Computed values

Crystal, Symmetry, System, experimental value, Method, Result
rock-salt YN, Fm-3m, -, "formation enthalpy -299.2 kJ/mol (cubic, 298 K)", r²SCAN+D4, energy of formation -2.03 eV per atom
CsCu3Zn2V2O10Cl, C2, -, -, r²SCAN+U, nearest neighbours (V–O) 1.67 Å; nearest neighbours (Cu–O) 1.86 Å; nearest neighbours (Zn–O) 1.93 Å; nearest neighbours (Cu–Cl) 2.73 Å; nearest neighbours (Cs–O) 3.60 Å
Hf₆NiRu₅, No. 71, -, -, r²SCAN, "electrons per atom (filled shells, Hf 5d) 2.9; band centre from the Fermi level (filled shells, Hf 5d) -3.07 eV; electrons per atom (filled shells, Ni 3d) 8.7; band centre from the Fermi level (filled shells, Ni 3d) -2.74 eV; electrons per atom (filled shells, Ru 4d) 7.4; band centre from the Fermi level (filled shells, Ru 4d) -2.95 eV"
Cd3PI2Br, Pm, -, -, r²SCAN+rVV10, bulk over shear modulus 2.73; longitudinal sound speed 2.51 km/s; transverse sound speed 1.24 km/s; mean sound speed 1.40 km/s; Debye temperature 128 K; minimum lattice thermal conductivity 0.26 W/(m K)
Ca4Ni3(CN)2C, C2/m, -, -, r²SCAN, states at the Fermi level per eV per atom of its element (Ca 3d) 0.37; states at the Fermi level per eV per atom of its element (Ni 3d) 0.47; states at the Fermi level per eV per atom of its element (C 2p) 0.32; states at the Fermi level per eV per atom of its element (N 2p) 0.21
BaYF₅, No. 123, under biaxial strain of -0.75% in the (001) plane, -, BLYP, volume 15.1 Å³ per atom
Rb2HfSi3O9, P63/m, -, -, r²SCAN, nearest neighbours (Si–O) 1.60 Å; nearest neighbours (Hf–O) 2.07 Å; nearest neighbours (Rb–O) 2.96 Å
K2MnCl6, Fm-3m, -, volume 24.92 Å³/atom (diffraction), HSE06, volume 26.5 Å³ per atom